Calculations on EuMg2Sb2 (space group #164) (at 600 K) with r²SCAN+rVV10 yield a frequency below which heat is carried (50%) of 52 cm-1 and a frequency below which heat is carried (90%) of 92 cm-1.

Calculations on the Ga–N complex (Ga_Si–N_O) in quartz (silicon dioxide) (space group #154) with HSE06 hybrid DFT yield a binding energy (positive if they attract) (Ga_Si(0) + N_O(+1) → Ga_Si–N_O(+1)) of 2.25 eV, a binding energy (positive if they attract) (Ga_Si(0) + N_O(0) → Ga_Si–N_O(0)) of 1.70 eV, a binding energy (positive if they attract) (Ga_Si(-1) + N_O(0) → Ga_Si–N_O(-1)) of 0.14 eV and a binding energy (positive if they attract) (Ga_Si(-1) + N_O(-1) → Ga_Si–N_O(-2)) of -1.56 eV.

With GFN1-xTB (tight binding), we obtain for Mo3Nb2Se10 (space group #8) (-3.6% biaxial strain in the (001) plane) (remark: doubtful: it relaxed to a cell whose proportions differ from the given one's by over 8%) a volume of 18 Å³ per atom.

Calculations on NbRh5Ti2 (space group #55) with r2SCAN meta-GGA yield a mean Bader charge (Ti) of 1.53 e, a mean Bader charge (Nb) of 1.40 e and a mean Bader charge (Rh) of -0.89 e.

With r2SCAN meta-GGA, we obtain for AlNiPdZn (space group #99) a resistivity times mean free path along worst axis of 8.55 ×10⁻¹⁶ Ω m².

With HSE06 hybrid DFT, we obtain for a (110) slab of Ag2HgS4Si (space group #31) (Hg termination above S, from the bulk band edges) a surface electron affinity of 4.3 eV.

Calculations on InRh2Sc (space group #225) with r2SCAN meta-GGA yield a mean Bader basin volume (Sc) of 9.8 Å³, a mean Bader basin volume (Rh) of 19.8 Å³ and a mean Bader basin volume (In) of 15.9 Å³.

With r2SCAN meta-GGA, we obtain for BaMg10Al2 (space group Fmmm) a width of hyperbolic range of 0.00 eV and a mean interband ε2 from 800 to 2500 nm of 67.

With HSE06 hybrid DFT, we obtain for L10 IrNb (-2.4% biaxial strain in the (100) plane) a density of states within about 0.2 eV of the Fermi level of 0.602 states/eV per atom and a mean Fermi velocity of 8.127 10⁵ m/s.

With HSE06 hybrid DFT, we obtain for Rb5CuAs2 (space group P63/mmc) a calculated band gap of 0.7 eV.

With r²SCAN+rVV10, we obtain for CsGa3S5 (space group #14) (at 300 K) a frequency below which heat is carried (50%) of 27 cm-1 and a frequency below which heat is carried (90%) of 140 cm-1.

Calculations on C2TaZr (space group #166) (1 + 1 superlattice) with r2SCAN meta-GGA yield a bulk modulus of 283 GPa.

Calculations on CoO6WZn2 (space group #146) with r²SCAN+U yield a volume of 11 Å³ per atom.

With MS2, we obtain for 4H-silicon carbide (+4.5% shear strain between [1-100] and [11-20]) a calculated band gap of 2.1 eV. In experiments on unstrained SiC (4H, P63mc), the band gap is 3.26 eV (below 5 K).

Calculations on Hf2Mg2O7Sr (space group #139) with r²SCAN+D3(BJ) yield a mean electronic relative permittivity of 3.797, a long-wavelength refractive index (mean over directions) of 1.949 and a birefringence (extraordinary less ordinary index) of -0.041.

Calculations on a (110) slab of nickel ditelluride (space group #227) (no spin) with r²SCAN+rVV10 yield a work function of 4.7 eV. In the lab, NiTe2 (P-3m1) shows a work function of 4.5 eV (single crystal, (0001) face, 300 K, low-energy cutoff in two-photon photoemission).

Calculations on a neutral Rh vacancy in BaCaRh2Ge2 (space group P4mm) (24-atom cell) with optB88-vdW yield a density of states within about 0.4 eV of the Fermi level of 0.612 states/eV per atom.

Calculations on BiO2Sm2 (space group #139) with r2SCAN meta-GGA yield an elastic constant (C11) of 136 GPa, an elastic constant (C12) of 65.7 GPa, an elastic constant (C13) of 37.2 GPa, an elastic constant (C33) of 112 GPa, an elastic constant (C44) of 24.1 GPa and an elastic constant (C66) of 55.3 GPa.

Calculations on SrAgBiF6 (space group P42nm) with r²SCAN shifted to the HSE06 gap yield a refractive index at long wavelengths of 1.57, an electronic permittivity of 2.47, a refractive index at 589 nm of 1.59, a birefringence at long wavelengths of 0.035, a birefringence at 589 nm of 0.036 and a Abbe number of 44.

With HSE06 hybrid DFT, we obtain for the Al–Y complex (Al_Hf–Y_Hf) in hafnia (space group #29) a net spin moment (charge 0) of 0 μB and a net spin moment (charge -2) of 0 μB.

Calculations on α-Fe2O3 (space group R-3c) (transition: Néel) with HSE06 fit to orders yield a mean-field Néel temperature by the fit to orders in HSE06 of 986 K, a Curie-Weiss temperature by the fit to orders in HSE06 of -930 K, a magnon bandwidth by the fit to orders in HSE06 of 108 meV and a magnon speed by the fit to orders in HSE06 of 31.7 km/s. Measurements on it find a Curie-Weiss temperature of -2000 K (hematite).

Calculations on HfPt4Sb4Zr2 (space group #121) with r2SCAN meta-GGA yield a bulk modulus of 125 GPa.

Calculations on Ga4NiRh5 (space group #123) with r2SCAN meta-GGA yield an electrons per atom (filled shells, Ni 3d) of 8.6, a band centre from the Fermi level (filled shells, Ni 3d) of -2.22 eV, an electrons per atom (filled shells, Rh 4d) of 8.4, a band centre from the Fermi level (filled shells, Rh 4d) of -3.05 eV, an electrons per atom (filled shells, Ga 4s) of 1.0 and a band centre from the Fermi level (filled shells, Ga 4s) of -8.13 eV.

Calculations on O2PTi3 (space group #164) with r2SCAN meta-GGA yield a reflectance (450 nm) of 56 %, a reflectance (550 nm) of 65 %, a reflectance (633 nm) of 69 % and a reflectance (650 nm) of 69 %.

Calculations on Zr on Y's site in BaYCuSe3 (space group Cmcm) with r²SCAN+rVV10 with HSE06 band edges (remark: further charges may be stable) yield an emission width at 300 K (hole capture at charge 0) of 0.28 eV.

Calculations on BaLa2Se4 (space group Cmcm) (at 300 K) with r²SCAN+rVV10 yield a frequency below which heat is carried (50%) of 51 cm-1 and a frequency below which heat is carried (90%) of 146 cm-1.

With HSE06 hybrid DFT, we obtain for cesium scandium molybdate (space group #164) a calculated widest gap near the Fermi level of 5.222 eV and a calculated gap between filled and empty levels of 5.222 eV.

Calculations on orthorhombic-I zirconium dioxide (space group #61) with r2SCAN meta-GGA yield an energy above hull of 9 meV/atom, a cohesive energy of 7.52 eV/atom and a density of 5.77 g/cm³. In experiments on ZrO2 (monoclinic, P21/c), the cohesive energy is 7.63 eV per atom (atomization enthalpy at 298 K, thermochemical cycle). In experiments on ZrO2 (phase not stated), the density is 6.1 g/cm³ (ceramic, approximate value).

Calculations on Ac3CoO9Zn2 (space group #164) with r²SCAN+U yield a spin polarisation at Fermi level of 98 %.

With r²SCAN+rVV10, we obtain for neon (space group #225) a mean electron effective mass of 0.75 electron masses. As measured, Ne (solid, Fm-3m) has an electron mass of 0.5 m_e (from Wannier series of Xe impurity, impurity exciton spectra).

Calculations on AgGa2 (space group #164) with r2SCAN meta-GGA (remark: metallic, and in good metals electrons carry most of the heat) yield a bulk over shear modulus of 3.12, a longitudinal sound speed of 3.75 km/s, a transverse sound speed of 1.78 km/s, a mean sound speed of 2.00 km/s, a Debye temperature of 231 K and a minimum lattice thermal conductivity of 0.61 W/(m K).

With HSE06 with spin–orbit coupling, we obtain for conduction electrons in CuHfS4Sc (space group #74) a Seebeck coefficient at 900 K (doping 1e+18 per cm³) of -464 μV/K, a Seebeck coefficient at 900 K (doping 1e+19 per cm³) of -305 μV/K and a Seebeck coefficient at 900 K (doping 1e+20 per cm³) of -146 μV/K.